Experimental results

[lab-measured] Cd (hcp, P63/mmc, 2 atoms per cell, 298 K): cell volume V = 43.65 Å³
[lab-measured] EuMoO4 (I41/a, 24 atoms per cell, single crystal, 296 K, single-crystal X-ray diffraction): cell volume V = 348.9 Å³
[lab-measured] C2H4O3N5 (P-1, Z = 4, 150 K, diffraction): cell volume V = 553.5 Å³
[lab-measured] GaAs (F-43m, Z = 4, unstrained): cell volume V = 180.4 Å³
[lab-measured] C12H14N4NiO6 (P-1, Z = 1, 298 K, diffraction): cell volume V = 364.6 Å³
[lab-measured] CeAgSb2 (P4/nmm, 8 atoms per cell, diffraction): cell volume V = 204.2 Å³
[lab-measured] NiSe (P63/mmc, Z = 2, diffraction): cell volume V = 62.18 Å³
[lab-measured] AlPO4 (high-cristobalite, F-43m, Z = 4, high-temperature form): cell volume V = 374.8 Å³
[lab-measured] PbFe12O19 (β, hexagonal, P63/mmc, 64 atoms per cell): cell volume V = 689.3 Å³
[lab-measured] VP3O9 (Cc, Z = 12, diffraction): cell volume V = 1893 Å³
[lab-measured] PuO2 (CaF2 type (C1), Fm-3m, Z = 4): cell volume V = 156.6 Å³
[lab-measured] BaTiB2O6 (R-3, hexagonal axes, 30 atoms per cell, diffraction): cell volume V = 357.6 Å³
[lab-measured] Th2Fe17 (R-3m, hexagonal axes, Z = 3, powder, X-ray diffraction): cell volume V = 793.8 Å³
[lab-measured] CuH8C3Br2N (P21/c, Z = 4, 293 K, diffraction): cell volume V = 680.9 Å³
[lab-measured] YB12 (UB12 type, Fm-3m, 52 atoms per cell): cell volume V = 422 Å³
[lab-measured] Rb3Nb2Br9 (P63/mmc, Z = 2, diffraction): cell volume V = 895.8 Å³